Calculated properties

PBEsol+DMFT at 600 K with a fixed double counting, paramagnetic predicts that YMn2Si2 (space group I4/mmm, No. 139) (double counting: fixed, kelvin: 600) has a paramagnet's gap by DMFT of 0.0 eV, a paramagnet's largest lasting local moment along one axis by DMFT of 2.1 μB and a largest instantaneous local moment along one axis by DMFT of 2.72 μB.

PW91 gives ZrTaB2 (space group P4/mmm, No. 123) a formation energy of -0.55 eV/atom.

r2SCAN+rVV10 gives Pd(NO3)2 (space group P21/c) an exfoliation energy of 21.4 meV/Å².

DFT (LDA) gives rock-salt lead sulfide (remark: doubtful: the gap is so narrow that the bands may be crossed or inverted) a computed band gap of 0.06 eV. Experimentally, it has a band gap of 0.42 eV (300 K).

DFT-r2SCAN gives NaBH3 (space group P63mc) a volume of 9.9 Å³/atom.

DFT-PBEsol gives CaBi2 (space group Cmcm, No. 63) a phonon-limited resistivity at 300 K of 25.4 μΩ cm. Measurements on CaBi2 (Cmcm) find a resistivity of 47.34 μΩ cm (single crystal, 300 K, PPMS).

DFT-PBEsol gives zinc-blende ZnSe (space group F-43m) a density of 5.348 g/cm³, a mean distance to the nearest neighbour of 2.442 Å, a lattice constant a of 5.639 Å and a mean distance from the Se site to its 4 nearest neighbours of 2.442 Å. Experiment gives it a density of 5.264 g/cm³ (cubic, single crystal, 300 K) and a = 5.668 Å (300 K).

DFT-r2SCAN predicts that Pd3Pt5P (space group Cmcm) has a computed band gap of 0.00 eV.

DFT-PBEsol predicts that WNb (space group Pm-3m, No. 221) (keeping the WMo lattice) has an electron-phonon coupling constant λ of 0.239 and an electrons' mean free path at 300 K of 20.66 nm.

DFT-PBE gives L12 TiPd3 (space group Pm-3m) (remark: doubtful) a density of states within about 0.2 eV of the Fermi level of 0.354 states/eV per atom.

DFT-PBE gives ZB gallium arsenide (-2% isotropic strain within the (001) plane) a computed band gap of 0.16 eV. Experiment gives unstrained GaAs (F-43m) a band gap of 1.4 eV (300 K).

r2SCANh gives thallium bismuth selenide (space group I4/mcm, No. 140) a computed band gap of 0.85 eV.

PET-MAD-S 1.6+D3(BJ) (machine-learned potential) predicts that NaInSe2 (space group R-3m, No. 166) (+3.6% isotropic strain within the (0001) plane) has a volume of 24.5 Å³/atom. In the lab, unstrained NaInSe2 (R-3m) shows a volume of 23.79 Å³/atom (diffraction).

r2SCAN+rVV10 gives K2PtAs2 (space group Cmcm) a highest vibration at Γ, without the longitudinal shift of 290 cm⁻¹.

DFT-HSE06 predicts that Lu4Pt3Sb4 (space group P-43m) has a computed band gap of 0.00 eV.

DFT-r2SCAN predicts that Ra2YPaO6 (space group I4/m) has a formation energy of -3.58 eV/atom.

the free ion's multiplets gives Li2EuBO4 (space group I-42m) a free f ion's effective moment at 300 K of 3.1 μB.

TPSS gives sodium hexafluoroantimonate (space group Fm-3m, No. 225) (-1.5% strain applied along the [111] axis) a mean electron effective mass of 0.97 m_e.

PBEsol+DMFT at 600 K with a fixed double counting gives LiCo2H2 (space group P-3m1, No. 164) (double counting: fixed, kelvin: 600) a magnetic ions' share of the states at the poorer edge of the gap by DMFT, taken as 0 if there is no gap or a wide band sets it of 0.0 %.

r2SCAN, from the optical spectrum predicts that SrCuSn2 (space group Cmcm, No. 63) has a plasma energy of the free electrons of 4.71 eV.

DFT-r2SCAN predicts that Li2Sr2BN3 (space group P-6m2, No. 187) has a computed least direct gap of 1.96 eV.

DFT-r2SCAN gives the (110) face of YRu (space group Pm-3m, No. 221) a work function of 3.76 eV.

PBE+D3(BJ) gives a two-dimensional crystal of NbWReS6 (space group Cm, No. 8) (N = 2 layers) a cleavage energy of 0.56 J/m2.

a calculation of effective masses (r2SCAN on HSE06's structure, without spin-orbit coupling) gives BaSrO2 (space group Fd-3m, No. 227) a hole mass in the lightest direction of 2.02 mₑ, a hole mass in the heaviest direction of 2.02 mₑ, a holes' distance to the next band at their edge of 0.00 eV, an electrons' least distance to the next band, among the states near their edge of 0.21 eV, a holes' least distance to the next band, among the states near their edge of 0.00 eV and a distance from the electrons' edge to the other spin's of 0.00 eV.

HSE06@PBE gives SrMg2N2 (space group P-3m1, No. 164) (+0.8% strain applied along the [11-20] axis) a computed band gap of 2.94 eV.

DFT-PBE gives KMgAs (space group P63/mmc, No. 194) a formation energy of -0.56 eV/atom.

r2SCAN+U predicts that Li2CoO3 (space group Fddd, No. 70) has a net magnetic moment of 0.00 μB/atom.

DFT-r2SCAN gives BaSi2O5 (space group Pnma) a net magnetic moment of 0.00 μB/atom.

r2SCAN with spin-orbit coupling gives Ba2BiN (space group Cmcm) an inversion energy by r2SCAN (negative if inverted) of 0.20 eV.

PET-OMAD-S (machine-learned potential) gives IrCuGa2 (space group P4/mmm, No. 123) a volume of 13.5 Å³/atom.

DFT-r2SCAN predicts that Li5Pd (space group P6322) has a computed band gap of 0.00 eV.

DFT-r2SCAN predicts that GdZrH4 (space group P4/mmm, No. 123) has a net magnetic moment of 1.19 μB/atom.